DFT results

Task: estimate the r2SCAN result for Sc₂Ni₄Al₃ (No. 64).
Answer: electric field gradient Vzz at Sc 2.72 ×10²¹ V/m², asymmetry parameter η of the Sc EFG tensor 0.09, Sc quadrupolar coupling constant CQ (absolute value) 14.5 MHz and highest NQR transition frequency for Sc 3.10 MHz

Q: What does SevenNet-l3i5 (machine-learned potential) give for LaNi₂PN (No. 63)?
A: The volume per atom is 13.8 Å^3/atom.

Task: estimate the r²SCAN+rVV10 result for Ag₂HgSeBr₂ (No. 36).
Answer: energy above the ground-state hull 24 meV per atom, cohesive energy per atom 2.49 eV/atom, mass density 6.85 g cm⁻³ and formation enthalpy with spin-orbit coupling -0.359 eV/atom

Q: What does PBEsol give for the (212) surface of YInSn2 (P4/mmm)?
A: The work function φ is 3.88 eV.

Task: estimate the HSE06 result for CdInPuCl₆ (No. 163).
Answer: calculated energy band gap 3.08 eV

Q: What does r2SCAN give for Mg₃NiPd₂In₃ (No. 189)?
A: The λ at the reflectance dip is 470 nm and the reflectance at the dip is 56 %.

Q: What does r2SCAN give for K₅Li₂PrF₁₀ (No. 62)?
A: The electron mass parallel to the a-axis is 0.56 m_e, the conduction-band effective mass along c is 0.61 m_e and the conduction-band effective mass along b is 0.61 m_e.

Task: estimate the r2SCAN result for PdGe₂ (No. 58).
Answer: stiffness matrix element C11 214 GPa, stiffness matrix element C12 104 GPa, stiffness matrix element C13 73.8 GPa, stiffness matrix element C22 186 GPa, stiffness matrix element C23 74.6 GPa and stiffness matrix element C33 138 GPa

Task: estimate the TASK result for LiNbO3-type ZnTiO₃.
Answer: calculated energy band gap 3.68 eV
In experiments on ZnTiO3 (R-3), the band gap is 3.06 eV.

Q: What does vdW-DF2 give for MgSnN2 (Cm) (remark: without LO-TO splitting)?
A: The highest optical phonon frequency at Γ is 592 cm⁻¹.

Task: estimate the r²SCAN with HSE06 band edges result for interstitial H in TaVO5 (P21/c) (remark: further charges may be stable).
Answer: no. of unpaired electrons for defect charge +1 0.00 and no. of unpaired electrons for defect charge 0 1

Task: estimate the r2SCAN result for Mg3Au4 (R-3).
Answer: electronic DOS at the Fermi energy 0.27 per eV per atom

Q: What does HSE06 give for Ag2BeGeO4 (I-4)?
A: The calculated energy band gap is 2.21 eV.

Task: estimate the B3LYP result for RbH₂PO₄ (No. 122).
Answer: calculated smallest direct gap 7.32 eV

Task: estimate the rev-vdW-DF2 result for a neutral Cu vacancy (next to 4 Al, 4 Cu and 4 Nb) in TaNbCu₃Al₃ (No. 99) (32-atom supercell, referenced to the pure elements) (remark: doubtful: it includes the strain energy of another functional's geometry).
Answer: defect formation energy 1.35 eV

Q: What does r²SCAN+U give for La₈CuMn₇O₂₄ (No. 123)?
A: The magnetic moment is 0.65 μ_B/atom.

Task: estimate the r²SCAN+U result for Sr₆Ti₃MoO₁₄ (No. 25).
Answer: formation energy from the elements -3.23 eV/atom

Q: What does r2SCAN give for TaIrAl (No. 189)?
A: The stiffness matrix element C11 is 383 GPa, the stiffness matrix element C12 is 207 GPa, the stiffness matrix element C13 is 141 GPa, the stiffness matrix element C33 is 380 GPa and the stiffness matrix element C44 is 109 GPa.

Task: estimate the r²SCAN+rVV10 result for Ba2CdTe3 (Pnma).
Answer: conduction-band effective mass 0.44 m_e

Task: estimate the HSE06 result for Na2AgNdI6 (R3) (remark: 4f levels left out).
Answer: calculated energy band gap 3.93 eV

Task: estimate the r2SCAN result for non-crystalline Ca–Al–Ga (60 at.% Ca, 30 at.% Al and 10 at.% Ga) (remark: a learned potential made the glass).
Answer: cv (harmonic, 500 K) 0.626 kJ/(kg K) and cv (harmonic, 600 K) 0.629 kJ/(kg K)

Q: What does r2SCAN give for the cubic Laves phase LaPt₂(100) surface (outermost layer half a layer of La, subsurface 2 Pt)?
A: The outward relaxation of surface La atoms relative to the slab center is -0.20 Å.

Task: estimate the r2SCAN result for PtO₂ (No. 205).
Answer: bulk modulus 289 GPa
In the lab, it shows a bulk modulus of 314 GPa.

Q: What does r²SCAN+U give for V₉O₂₂ (No. 11)?
A: The volume dependence of the magnetic moment, ∂ln m/∂ln V is -0.02 and the bulk modulus is 61.8 GPa.